Simulation summary

Measurements on PdBe (Pm-3m) find a volume of 11.13 Å³/atom (diffraction). With r2SCAN, we obtain for B2 PdBe [Pm-3m] a cell volume per atom of 11.2 Å³ per atom.
Calculations on CsCl-type NH4F with rev-vdW-DF2 yield a computed VBM–CBM gap of 6.56 eV.
Calculations on tetragonal PbTiO3 [P4mm] (at 8 GPa) with PBEsol yield a volumetric change of -6.966 %.
With PBEsol with the coupling to phonons, we obtain for Zr4Ni4Pb3Bi [P-43m] a Sommerfeld constant γ of 9.30 mJ/(mol K²).
Calculations on orthorhombic LuAuTe2 [Pna21] with r2SCAN+rVV10 yield a cell volume per atom of 28.6 Å³ per atom.
With r2SCAN, we obtain for trigonal GaBP2 [P3m1] a lowest ω_opt(Γ) (< 0 if imaginary) of 116.0 cm^-1.
With HSE06, we obtain for monoclinic Be2(SO4)F2 [C2] a computed direct gap E_g^dir of 9.21 eV.
With PBEsol, we obtain for cubic ordered Sr0.25Ca0.75F2 [Pm-3m] a bulk modulus B_0 of 84 GPa.